DFT-PBE run on AsPd₃Rh₃Te₂ in P6̄2m finished: ΔH_f = -0.30 eV/atom
PET-OMAD-S (machine-learned potential) run on zinc-blende CuI finished: Voigt–Reuss–Hill shear modulus = 15.21 GPa, modulus of elasticity (Hill average) = 41.34 GPa, elastic stiffness coefficient c11 = 60.06 GPa, elastic stiffness coefficient c12 = 43.18 GPa, elastic stiffness coefficient c44 = 22.56 GPa, Hill-averaged Poisson ratio = 0.359; vs experiment: C11 = 45.1 GPa (sphalerite), C12 = 30.7 GPa (sphalerite), C44 = 18.2 GPa (sphalerite)
DFT (r2SCAN) run on NaMgIn2 in P4/mmm finished: ΔH_f = -0.19 eV/atom
hybrid DFT (HSE06) run on N₂NaV in P4/nmm finished: calculated minimum vertical gap between the valence and conduction bands = 0.82 eV
DFT-PBEsol run on NZr in P6₃/mmc, (101̄0) surface plane, 5.5 Å thick film finished: surface energy per unit area = 2.28 J m⁻²
DFT-PBEsol run on PdS in P4₂/mmc (remark: without LO-TO splitting) finished: maximum zone-center phonon frequency (no LO-TO splitting) = 416 1/cm; vs experiment: PdS (tetragonal PdS, P42/m): highest zone-centre phonon = 400.1 cm⁻¹ (ceramic, 10 K, Raman scattering)
hybrid DFT (HSE06) run on single Ti dopant in ZrO₂ at a relative chemical potential Δμ(O) of −3 eV finished: optical trap energy of the first electron = 2.53 eV, E_b = 0.000 eV
r²SCAN+rVV10 run on O₅TiU in P2₁ finished: ΔH_f = -3.19 eV/atom
DFT (r2SCAN) run on Bi₅Cs₄Te₁₀ in R3̄m, (0001) surface plane finished: vacuum work function = 5.97 eV
HSE06+D3 run on TlGeON in Pca21 finished: volume per atom = 16.1 Å3/atom
revPBE run on TiMo2RuN2 in Imm2 (remark: doubtful: it includes the strain energy of another functional's geometry) finished: ΔH_f = -0.36 eV/atom
a learned potential, quasi-harmonic to first order, on a structure that the potential relaxed and DFT didn't run on CrLiNi₂O₄ in I4/mmm finished: thermal expansion coefficient along the c axis at 300 K from a machine-learned potential = 14.3 10⁻⁶/K
DFT (r2SCAN) run on B₂Zr₃ in P6₃/mmc finished: magnetization M = 0.00 Bohr magnetons per atom
r²SCAN+rVV10 run on CaS₂Sr in R3̄m finished: shear modulus = 39 GPa, Young's modulus E = 97 GPa
r²SCAN+rVV10 run on H₂MgO₂ in Pmn2₁ finished: ρ_calc = 2.56 g/cm3, decomposition energy ΔE_d (compound minus competing phases) = 54 meV atom⁻¹, cohesive energy of the solid = 4.29 eV/atom; vs experiment: H2MgO2 (P-3m1): cohesive energy = 2005.9 kJ/mol (enthalpy of atomisation at 298 K); H2MgO2 (brucite, P-3m1): density = 2360 kg/m³ (288 K)
WC run on PtRh in I41/amd finished: electronic density of states near the Fermi level (within about 0.2 eV) = 1.671 states/eV per atom, Fermi-surface average of v_F = 3.819 10⁵ m/s
DFT (LDA) run on Ca₃MgO₄ in Pm3̄m (remark: doubtful: it includes the strain energy of another functional's geometry) finished: CaO–MgO mixing energy (Fm3̄m endmembers as reference) = 101.8 meV atom⁻¹
hybrid DFT (HSE06) run on CI₃OSb in P4mm finished: calculated band gap = 0.45 eV
DFT (r2SCAN) run on NaPt₄Si₄ in I422 finished: magnetization M = 0.00 Bohr magnetons per atom
LAK run on Li₂O₂Pd in Immm, uniaxial strain ε = -0.75% along [010] finished: average electron effective mass = 0.95 m0
DFT-PBEsol run on CdZn2S3 in P3m1 finished: ΔH_f = -0.72 eV/atom
r²SCAN+rVV10 run on CdCu₂I₄ in I4̄2m finished: magnetization M = 0.00 Bohr magnetons per atom
HSEsol run on As₂InKZn in I4̄m2 finished: calculated minimum vertical gap between the valence and conduction bands = 0.89 eV, ρ_calc = 4.81 g/cm3
PET-OMat-S (machine-learned potential) run on GeSb₂SeTe₃ in R3m, two-dimensional structure, 2 ML (remark: doubtful: it includes the strain energy of another functional's geometry) finished: energy of cleavage = 0.09 J m⁻²
DFT-PBEsol run on Mg2ZnO3 in Pmmm, at 4.5 GPa finished: volume per atom = 9.2 Å3/atom
DFT-PBE run on Ga₂Nb₃ in P4/mbm, (100) surface plane, 10.4 Å thick film finished: vacuum work function = 4.21 eV
vdW-DF-cx run on wurtzite GaP in P63mc finished: lowest zone-centre optic mode frequency (negative when imaginary) = 70.51 1/cm
DFT (r2SCAN) run on LiSiY in P6̄m2 finished: ΔH_f = -0.61 eV/atom
hybrid DFT (HSE06) run on F₂OTi in P4/mmm finished: calculated band gap = 3.79 eV; vs experiment: F2OTi (cubic, Pm-3m): band gap = 2.97 eV (powder, UV-Vis diffuse reflectance)
hybrid DFT (HSE06) run on gamma-BLiO₂ finished: calculated band gap = 9.22 eV; vs experiment: BLiO2 (P21/c): optical gap = 7.56 eV (vacuum-UV transmission cutoff)
r²SCAN+rVV10 run on As₂CuFeNa₂ in Ibam finished: ρ_calc = 4.72 g/cm3, decomposition energy ΔE_d (compound minus competing phases) = -37 meV atom⁻¹, cohesive energy of the solid = 3.31 eV/atom, electronic density of states at the Fermi level N(E_F) = 0.04 per eV per atom
r²SCAN+U run on AgF₅Fe₂O in Imma finished: magnetization M = 0.00 Bohr magnetons per atom